Simulation summary

Within r2SCAN+rVV10, amorphous As28Ge26Se28Te18 (remark: a learned potential made the glass; its conductivities tend to be high) is found to have a minimum thermal conductivity at 300 K (Cahill-Pohl model) of 0.31 W/m·K, a high-T Cahill-Watson-Pohl minimum thermal conductivity of 0.31 W/m·K, a longitudinal sound velocity vl of 2.50 km s⁻¹ and a shear wave speed of 1.39 km s⁻¹.
a bilayer with PtSe2 on top of MoTeSe was studied in r2SCAN+rVV10 with HSE06 band edges, where its conduction band step from MoTeSe to PtSe2 equals 0.0766 eV.
Within r2SCAN+U, LuTiO3 (space group Pnma) is found to have a B/G of 2.53, a P-wave velocity VP of 6.03 km s⁻¹, a transverse sound velocity of 3.07 km s⁻¹, a Debye velocity of 3.44 km s⁻¹, a characteristic Debye temperature Θ of 456 K and a minimal lattice thermal conductivity (k_min) of 1.3 W/m·K.
Within r2SCAN+SOC, tin(II) oxide carbodiimide (Sn2O(CN2)) (space group Pccn) is found to have a carrier concentration n = p in the undoped material at 900 K of 4e+15 per cm³.
In experiments on ZrTe (P-6m2), the volume is 23.63 Å³/atom (diffraction). Within r2SCAN+D4, zirconium monotelluride (ZrTe) (space group P4/nmm) is found to have a mean atomic volume of 25.7 Å3/atom.
N2H8CrO4 (space group C2/m) was studied in DFT-r2SCAN, where its r²SCAN bandgap excluding SOC equals 3.19 eV.
The (010) facet of lithium gadolinium molybdate (LiGdMo2O8) (space group P2/c) was studied in r2SCAN+U, where its surface energy per unit area equals 0.39 J m-2.
Within r2SCAN+SOC, vanadium ruthenium silicide (V3Ru3Si2) (space group R3m) is found to have a magnetic anisotropy energy density of 0.097 MJ/m³, a MCA energy of 0.062 meV per magnetic atom and a spin magnetization of 0.12 T.
Within DFT-r2SCAN, orthorhombic PdTi martensite is found to have a mean net atomic charge of Ti from Bader analysis of 1.28 e and a mean net atomic charge of Pd from Bader analysis of -1.28 e.
gold tantalum telluride (Au3TaTe4) (space group P-42m) (biaxially strained by +2% in the (001) plane) was studied in DFT-PBEsol, where its mean atomic volume equals 27.8 Å3/atom.
Within r2SCAN+rVV10, actinium rhodium bromide (Ac2RhBr) (space group R-3m) is found to have a mean net atomic charge of Ac from Bader analysis of 1.50 e, a mean net atomic charge of Rh from Bader analysis of -2.11 e and a mean net atomic charge of Br from Bader analysis of -0.89 e.
gold carbide (Au2C) (space group P6_3/mmc) was studied in DFT (LDA), where its average DOS within approximately ±0.2 eV of the Fermi level equals 0.423 states/eV per atom.
Mg substituting for Cu in Sn2ZnCdCu4S8 (space group P-42m) was studied in r2SCAN with HSE06 band edges, where its E(+/0) - E_VBM equals 1.12 eV and its E_CBM - E(+/0) equals 0.01 eV.
Within DFT-r2SCAN, the 119Sn Mössbauer spectrum of Sc12Ni5Sn (space group Immm) is found to have a Sn isomer shift δ (vs. CaSnO3 or SnO2) of 1.62 mm/s, a ΔEQ(Sn) of -0.45 mm/s, an EFG tensor eigenvalue Vzz for Sn of 5.46 ×10²¹ V/m² and a tin electric field gradient (EFG) asymmetry parameter of 0.13.
Within r2SCAN+U, MnZrF6 (space group R-3) (at 300 K) is found to have a frequency below which phonons contribute 50% of κL of 66 cm⁻¹ and a frequency below which phonons contribute 90% of κL of 253 cm⁻¹.
hafnium titanium tungsten nitride (HfTiW4N2) (space group P2_1/m) (superlattice period 2 + 2) was studied in DFT-r2SCAN, where its density equals 15.33 g/cc, its average distance from each atom to its closest neighbor equals 2.282 Å, its a equals 6.274 Å, its lattice parameter b equals 3.140 Å, its c-axis lattice parameter equals 10.88 Å and its conventional unit-cell parameter β equals 90.09 °.
Within r2SCAN+rVV10, copper gold fluoride (CuAu2F8) (space group P-1) is found to have an elastic stiffness C44 of 8.6 GPa, an elastic stiffness C55 of 33.9 GPa, an elastic stiffness C66 of 10.1 GPa, an elastic stiffness C14 of 9.5 GPa, an elastic stiffness C15 of -4.3 GPa and an elastic stiffness C16 of 1.6 GPa.
BaLaAu10 intermetallic (space group Pmmm) was studied in DFT-r2SCAN, where its average interband contribution to Im(ε) in the 800–2500 nm range equals 27.
Within DFT-r2SCAN, kesterite SnBeCu2Se4 is found to have a density of 5.50 g/cc, an energy relative to competing phases of 18 meV/atom and a cohesive energy per atom of 3.60 eV/atom.
Within r2SCAN+rVV10 with HSE06 band edges, the cubic Co2MnSi(110)/cubic MgSe(100) interface (remark: this method failed a lab check: a barrier's change between two metals on one substrate) is found to have a Schottky barrier height for electrons of 0.388 eV and a Schottky barrier height for holes of 2.15 eV.
fergusonite dysprosium niobate was studied in DFT-r2SCAN, where its dimensionless Fröhlich hole–phonon coupling constant equals 3.80, its binding energy E_pol of a hole polaron equals 269 meV and its average ħω_LO equals 67 meV.
Within DFT-r2SCAN, the (011) surface of Zr3PtC (space group Cmcm) is found to have a WF of 3.66 eV.
Within DFT-r2SCAN, InAl3Sb4 (space group Pmm2) (+1.6% uniaxial strain along [100]) is found to have a lowest optical-branch frequency at the BZ center (negative for an imaginary mode) of 49.48 cm⁻¹, a mean electronic dielectric constant ε∞ of 11.20 and a static refractive index n(0) averaged over directions of 3.347.
copper gallium telluride (Cu2GaTe3) (space group Cc) was studied in r2SCAN+rVV10, where its ħω_p equals 3.02 eV, its √⟨v_F²⟩ equals 4.80 ×10⁵ m/s, its product of electrical resistivity ρ and carrier mean free path λ equals 27.9 ×10⁻¹⁶ Ω m², its lowest Drude plasma frequency equals 2.69 eV, its maximum plasma energy ħω_p equals 3.40 eV and its ρλ product along the best axis equals 22.1 ×10⁻¹⁶ Ω m².
Within DFT-HSE06, L12 YAl3 (space group Pm-3m) (remark: without LO-TO splitting) is found to have a top zone-centre optical mode of 299 cm⁻¹.
In3AsS2 (space group Immm) was studied in DFT-r2SCAN, where its DOS-weighted average of E − EF over occupied As 4p states equals -3.51 eV, its number of electrons in occupied 3p states per S atom equals 4.6 and its DOS-weighted average of E − EF over occupied S 3p states equals -4.10 eV.
Within r2SCAN+rVV10, tetragonal CdGeAs2(110) on a tetragonal ZnSnAs2(110) substrate is found to have an interfacial work of separation of 1.47 J m-2, a minimum distance across the interface d_min of 2.46 Å and an interfacial dipole shift of -0.0316 eV.
Within r2SCAN+rVV10, copper(II) tetracyanoborate (CuB2C8N8) (space group C2/m) is found to have a formation energy per atom of 0.32 eV/atom.
Co5Pt4 intermetallic (space group I4/mmm) was studied in DFT-r2SCAN, where its optical dielectric constant (real part, 633 nm) equals -12 and its optical dielectric constant (imaginary part, 633 nm) equals 26.
Within r2SCAN+SOC, CuAg4In3 intermetallic (space group P-6m2) (in the AuAg4In3 lattice) (remark: doubtful) is found to have an average DOS within approximately ±0.2 eV of the Fermi level of 0.370 states/eV per atom.
Within DFT-HSE06, a random alloy of PdS0.5Se0.5 (space group P4_2/m) is found to have a theoretical Eg^dir of 0.87 eV.
Sc2MgAu4Al (space group R-3m) was studied in DFT-r2SCAN, where its formation energy per atom equals -0.76 eV/atom.